| formula | symmetry | system | theory | remark | result | expt. |
|---|---|---|---|---|---|---|
| AlTiN2 | No. 123 | - | r²SCAN+DMFT at 600 K with no U on the anions | - | reflectance at 5000 nm by DMFT 97 %; paramagnet's gap in DMFT's optics 0.0 eV | - |
| La3SnO | No. 2 | - | r²SCAN+rVV10 | - | elastic constant (C11) 76.7 GPa; elastic constant (C12) 30.8 GPa; elastic constant (C13) 37.8 GPa; elastic constant (C22) 75.1 GPa; elastic constant (C23) 35.4 GPa; elastic constant (C33) 54.0 GPa | - |
| Co5Ge | Cmmm | - | GGA-PBEsol | - | electron phonon coupling lambda (carriers by spin, minority) 0.67; transport electron phonon coupling (carriers by spin, minority) 0.69 | - |
| GaSb | - | complex of Si at the Sb position and Be at the Ga position | HSE | - | binding energy (positive if they attract) (Fermi level at the valence band's top) -0.50 eV; binding energy (positive if they attract) (Fermi level at mid-gap) -0.50 eV; binding energy (positive if they attract) (Fermi level at the conduction band's bottom) -0.50 eV; binding energy (positive if they attract) (between neutral defects) -0.50 eV | - |
| FeSb2 | No. 140 | - | HSE | - | theoretical band gap 0.00 eV | FeSb2 (marcasite, Pnnm): band gap 0.03 eV (single crystal, electrical resistivity) |
| MgBeSn2P4 | I-4 | at 300 K | r²SCAN | - | median free path (heat carriers) 280 nm; median speed (heat carriers) 2.7 km/s; median lifetime (heat carriers) 90 ps | - |
| Nb2Cr2C3 | No. 166 | double counting: fixed, bands: pbesol, kelvin: 600 | PBEsol+DMFT at 600 K with a fixed double counting | - | magnetic ions' share of the states at the poorer edge of the gap by DMFT, taken as 0 if there is no gap or a wide band sets it 0.00 % | - |
| Ga4SnO7 | No. 31 | Ga interstitial | r²SCAN with HSE06 band edges | further charges may be stable | zero phonon line (electron capture at charge +3) 2.49 eV; relaxation energy (electron capture at charge +3) 0.92 eV; mean phonon energy (electron capture at charge +3) 52 meV; lower bound on the Huang Rhys factor (electron capture at charge +3) 17.5; emission peak if radiative (electron capture at charge +3) 1.57 eV | - |